First-principles data

GGA-PBEsol run on CaYPd4In2 in P-6m2 finished: volume = 19.9 Å³/atom
r²SCAN run on Ba6MgIn2 in C2/m finished: volume = 48.4 Å³/atom
GGA-PBEsol run on Al3VO6 in Cm finished: volume = 9.2 Å³/atom
HSE run on Cs2MgSn in Cmcm finished: volume = 48.4 Å³/atom
r2SCAN+U run on Mg5Ni3O8 in R-3m finished: volume = 9.2 Å³/atom
LDA run on C3H9In in P42/n, at 4.5 GPa finished: volume = 7.5 Å³/atom [experimental value: C3H9In (P42/n) at ambient pressure: volume 10.27 Å³/atom (100 K, diffraction)]
PET-OMat-S (machine-learned potential) run on Co3Fe2Ni2 in Imm2, at 15 GPa finished: volume = 9.8 Å³/atom
r²SCAN run on Cs6Al4O8(O2) in Imm2 finished: volume = 21.1 Å³/atom
r²SCAN run on Rb2Si4O9 in P6_3/m finished: volume = 12.5 Å³/atom
GFN1-xTB (tight binding) run on PtNi2Si4 in R-3m finished: volume = 15.3 Å³/atom
r²SCAN run on CuAu2Hg2 in I4/mmm finished: volume = 19.1 Å³/atom
GGA-PBEsol run on Co4Pd6Pt4Be in I4/mmm finished: volume = 13.2 Å³/atom
r²SCAN run on Al0.5Mn0.5B2 in P6/mmm, random solid solution finished: volume = 8.3 Å³/atom
GGA-PBEsol run on SnSTe in I212121, -3% uniaxial strain along [100] finished: volume = 32.4 Å³/atom
r²SCAN run on Ca2Cu2AsSb in Amm2 finished: volume = 21.6 Å³/atom
r²SCAN run on Pu2Os3Si in R-3m finished: volume = 17.4 Å³/atom